Simulation summary

At the DFT-r2SCAN level, LaPd2Zn3 (space group P6/mmm) shows a bare plasma frequency ωpl of 5.45 eV, a root-mean-square Fermi velocity of 5.58 ×10⁵ m/s, a ρ0 × λ of 10.4 ×10⁻¹⁶ Ω m², a minimum unscreened plasma frequency of 4.31 eV, a plasma frequency along the direction where it is highest of 7.22 eV and a resistivity scaling figure of merit ρλ for the best axis of 6.38 ×10⁻¹⁶ Ω m².
According to r2SCAN with spin–orbit coupling, electrons in LiCdBO3 (space group P-1) has a thermoelectric power at 300 K and a carrier density of 1e+18 cm⁻³ of -400 μV K⁻¹, a thermoelectric power at 300 K and a carrier density of 1e+19 cm⁻³ of -210 μV K⁻¹ and a thermoelectric power at 300 K and a carrier density of 1e+20 cm⁻³ of -67 μV K⁻¹.
According to r2SCAN+rVV10, InSiTe3 (space group C2/m) (at a temperature of 300 K) has an a-axis phonon thermal conductivity κph of 3.1 W m-1 K-1, a b-axis lattice thermal conductivity of 2.9 W m-1 K-1 and a lattice thermal conductivity along [001] of 1.1 W m-1 K-1. In the lab, InSiTe3 (P-3) shows a thermal conductivity of 0.75 W/(m K) (polycrystal, 95% dense, 295 K, laser flash).
At the HISS level, Cu2ZnSnSe4 (space group I-42m) (on the r2SCAN structure) shows a theoretical lowest direct bandgap of 1.01 eV. Measurements on Cu2ZnSnSe4 (kesterite, I-4) find a band gap of 1.0 eV (approximate value).
At the DFT-HSE06 level, Cu3Au-type TiIr3 shows an atomic volume of 14 A^3/atom. In experiments on it, the volume is 14.36 Å³/atom (diffraction).
At the DFT-r2SCAN level, CaLa3In4 intermetallic (space group P4/mmm) shows a real part of the dielectric function at 633 nm of -6.2 and an imaginary dielectric function ε2(633 nm) of 24.
According to r2SCAN+rVV10, Se0.79Ge0.21 glass (remark: a learned potential made the glass) has a harmonic vibrational heat capacity per unit mass at 100 K of 0.219 J/g·K, a harmonic vibrational heat capacity per unit mass at 150 K of 0.262 J/g·K, a harmonic vibrational heat capacity per unit mass at 200 K of 0.284 J/g·K, a harmonic vibrational heat capacity per unit mass at 250 K of 0.296 J/g·K, a harmonic vibrational heat capacity per unit mass at 300 K of 0.303 J/g·K and a harmonic vibrational heat capacity per unit mass at 400 K of 0.311 J/g·K.
According to DFT-HSE06, the strontium rhodium oxide Sr2Rh3O8 (space group C2/m) has a max abs(m) in Rh atomic spheres of 0.53 μB and a max abs(m) in O atomic spheres of 0.19 μB.
According to DFT-PBEsol, a (100) slab of MoNi4 intermetallic (space group I4/m) (11.3 Å thick) has an electronic DOS in a window of about ±0.2 eV centered on the Fermi energy of 0.966 states/eV per atom.
At the r2SCAN with spin–orbit coupling level, holes in Au3AsS3 (space group R3c) shows a thermoelectric power at 600 K and a carrier density of 1e+18 cm⁻³ of 707 μV K⁻¹, a thermoelectric power at 600 K and a carrier density of 1e+19 cm⁻³ of 510 μV K⁻¹, a thermoelectric power at 600 K and a carrier density of 1e+20 cm⁻³ of 317 μV K⁻¹ and a thermoelectric power at 600 K and a carrier density of 1e+21 cm⁻³ of 151 μV K⁻¹.
At the DFT-r2SCAN level, LaTiPt2Zn intermetallic (space group I-4m2) (remark: metallic, and in good metals electrons carry most of the heat) shows a ratio of bulk modulus to shear modulus of 5.65, a speed of sound (longitudinal) of 3.77 km s⁻¹, a S-wave velocity VS of 1.43 km s⁻¹, a mean sound velocity vm of 1.62 km s⁻¹, a characteristic Debye temperature Θ of 178 K and a minimum lattice thermal conductivity of 0.50 W m-1 K-1.
According to PET-OMat-S+D3(BJ) (machine-learned potential), the bismuth selenide Bi2Se3 (space group C2/m) has a maximum zone-centre vibrational frequency of the computational cell of 177.7 1/cm.
According to r2SCAN+rVV10, MgAl2O4 (100) (Fd-3m) with a TiN (100) (Fm-3m) overlayer has a minimum distance across the interface d_min of 1.85 Å.
According to rMS-RPBEl, Mo6IrPt intermetallic (space group P4/mmm) has an electronic DOS in a window of about ±0.2 eV centered on the Fermi energy of 0.900 states/eV per atom.
At the DFT-r2SCAN level, PmCu2BS4 (space group P3121) shows a rigidity modulus of 47 GPa and an elastic modulus of 121 GPa.
According to r2SCAN+rVV10, the calcium gallium telluride CaGa6Te10 (space group C2) has a main component Vzz of the EFG tensor at Ca of -1.12 ×10²¹ V/m², a ηQ(Ca) of 0.60, an abs(CQ) for Ca of 1.10 MHz and a max. NQR freq. (Ca) of 0.227 MHz.
At the r2SCAN+rVV10 level, AgAuTeSe3 (space group P21/m) shows a B0 of 34 GPa.
At the DFT-r2SCAN level, Na2UTeO7 (space group Ama2) shows a dNN(U–O) of 1.84 Å, a dNN(Te–O) of 1.90 Å and a dNN(Na–O) of 2.33 Å.
At the DFT-r2SCAN level, a (110) slab of PtCu2Al intermetallic (space group F-43m) (6.3 Å thick) shows a specific surface energy of 1.6 J/m^2.
At the DFT-r2SCAN level, the neutral niobium vacancy in barium niobium oxide BaNb4O6 (space group P4/mmm) (in the niobium-rich limit, 2e position at fractional coordinates 0, 0.5, 0.5) shows a defect formation energy without geometry optimisation of 3.42 eV and a ΔM_net of 0.0 μB.
At the DFT-HSE06 level, the cesium aluminum oxide Cs3AlO3 (space group P21/c) shows a theoretical energy gap of 4.0 eV.
According to r2SCAN+rVV10, InTaO4 (010) (P2/c) with a BaI2 (101) (Pnma) overlayer has a work of separation per unit area of 0.633 J/m^2, a minimum distance across the interface d_min of 2.64 Å and an interface dipole potential of -0.704 eV.
According to r2SCAN+rVV10, the potassium hafnium bromide K2HfBr6 (space group P21/c) has a main component Vzz of the EFG tensor at K of -0.49 ×10²¹ V/m², a ηQ(K) of 0.92, an abs(CQ) for K of 0.720 MHz, a max. NQR freq. (K) of 0.408 MHz, a main component Vzz of the EFG tensor at Hf of -2.03 ×10²¹ V/m² and a ηQ(Hf) of 0.64.
At the DFT-r2SCAN level, NbMo2 intermetallic (space group Fmmm) shows an abs(CQ) for Mo of 0.643 MHz and a max. NQR freq. (Mo) of 0.189 MHz.
According to r2SCAN+rVV10, ZrGeTe3Se (space group Cmc21) has a ratio of bulk modulus to shear modulus of 1.50, a speed of sound (longitudinal) of 2.92 km s⁻¹, a S-wave velocity VS of 1.73 km s⁻¹, a mean sound velocity vm of 1.92 km s⁻¹, a characteristic Debye temperature Θ of 186 K and a minimum lattice thermal conductivity of 0.38 W m-1 K-1.
At the DFT-r2SCAN level, Mg3Pd4Zn intermetallic (space group I4/mmm) shows a reflectance at 450 nm of 51 %, a reflectance at 550 nm of 61 %, a reflectance at 633 nm of 68 % and a reflectance at 650 nm of 70 %.
At the DFT-r2SCAN level, the potassium barium bromide KBaBr3 (space group R-3) shows a rigidity modulus of 4 GPa and an elastic modulus of 11 GPa.
According to DFT-r2SCAN, GdIn3 (space group Pm-3m) has an absorption cross section per unit volume of a small sphere in water from 400 to 700 nm of 14 μm²/μm³ and an absorption cross section per unit volume of a small sphere in water from 700 to 1350 nm of 3.5 μm²/μm³.
According to DFT-PBEsol, the cobalt germanide Co3Ge2 (space group R-3m) (remark: without LO-TO splitting) has a highest optical phonon frequency at Γ of 370 1/cm.
At the r2SCAN+rVV10 with HSE06 band edges level, a bromine atom occupying a tellurium lattice site in cesium telluride Cs2Te2 (space group Pbam) shows a zero-phonon line energy E_ZPL for capture of an electron by the defect with charge 0 of 1.02 eV, a lattice relaxation energy for electron capture by the 0 charge state of 0.69 eV, a mean phonon energy of the q → q − 1 electron-capture transition with q = 0 of 8 meV, a S (Huang–Rhys, lower bound) for e⁻ capture at q = 0 of 84.8 and a classical electron capture barrier for charge state 0 of 0.04 eV.
At the DFT-PBEsol level, AgCuHgGeSe4 (space group I-4) (ε_biax = +1% in the (100) plane, all other strains zero) shows a lowest zone-centre optic mode frequency (negative when imaginary) of 28.47 1/cm.
According to DFT-r2SCAN, KSrPd4 intermetallic (space group F-43m) has a L* value of 78, a color coordinate a* of -1, a b* (CIELAB color) of 0.00 and a C* (CIELAB color) of 1.